r2SCAN+rVV10 gives AgAlBrCl3 [P1] a volume of 28 Å³ per atom.
When ZrOS (P213) is measured, the volume is 15.40 Å³/atom (diffraction). r2SCAN predicts that ZrOS [P213] has a volume of 16 Å³ per atom.
LDA gives KHCl2 [I4/mcm] a volume of 21 Å³ per atom.
In experiments on CuCd(SeO3)2 (P21/c), the volume is 14.13 Å³/atom (293 K, diffraction). BLYP predicts that CuCd(SeO3)2 [P21/c] (remark: it relaxed far from the starting structure) has a volume of 18 Å³ per atom.
r2SCAN predicts that Sr2FeAuS4 [Pmc21] has a volume of 24 Å³ per atom.
rVV10 gives AlGa3O4F4 [P3m1] a volume of 12 Å³ per atom.
rVV10 gives NS2 [P-1] (at 4.5 GPa) a volume of 16 Å³ per atom.
r2SCAN+rVV10 predicts that RbAcMgSe3 [P21/m] has a volume of 35 Å³ per atom.
LDA gives BaZrP2 [R-3m] a volume of 23 Å³ per atom.
r2SCAN predicts that Pd5HgAs [P4/mmm] has a volume of 16 Å³ per atom.
Experimentally, SiO2 (P3221) has a volume of 12.56 Å³/atom (diffraction). HSE06 predicts that beta-cristobalite SiO2 [I-42d] has a volume of 15 Å³ per atom.
Measurements on C2H8N10O4 (P21/c) find a volume of 8.53 Å³/atom (173 K, diffraction). r2SCAN+rVV10 predicts that C2H8N10O4 [P21/c] has a volume of 8 Å³ per atom.
r2SCAN predicts that Rb4BaU3O12 [Im-3m] has a volume of 18 Å³ per atom.
PBEsol predicts that Ba3Fe2PbS9 [P-3m1] has a volume of 23 Å³ per atom.
HSE06 predicts that ZnSnSb2 [I-42d] has a volume of 32 Å³ per atom.
r2SCAN gives Ag6AuSn2 [C2/c] a volume of 19 Å³ per atom.
Experimentally, Ni3MoO4(TeO3)2 (P212121) has a volume of 13.81 Å³/atom (293 K, diffraction). r2SCAN+U gives Ni3MoO4(TeO3)2 [P212121] a volume of 14 Å³ per atom.
r2SCAN predicts that Ta3Pt4C [P63/m] has a volume of 15 Å³ per atom.
r2SCAN+rVV10 gives a random alloy of Cd0.875Mg0.125GeAs2 [I-42d] a volume of 25 Å³ per atom.
Measurements on PdGa (P213) find a volume of 14.68 Å³/atom (295 K, diffraction). AM05 gives PdGa [P213] a volume of 14 Å³ per atom.
PET-OMat-S+D3(BJ) (machine-learned potential) gives RhTeBr [C2/m] a volume of 24 Å³ per atom.
r2SCAN predicts that WMo2Ni3Pd3 [Pmmm] has a volume of 13 Å³ per atom.
r2SCAN gives PdCuSc2 [Fm-3m] a volume of 18 Å³ per atom.
r2SCAN predicts that Ni2Cu2Al3 [I4mm] has a volume of 12 Å³ per atom.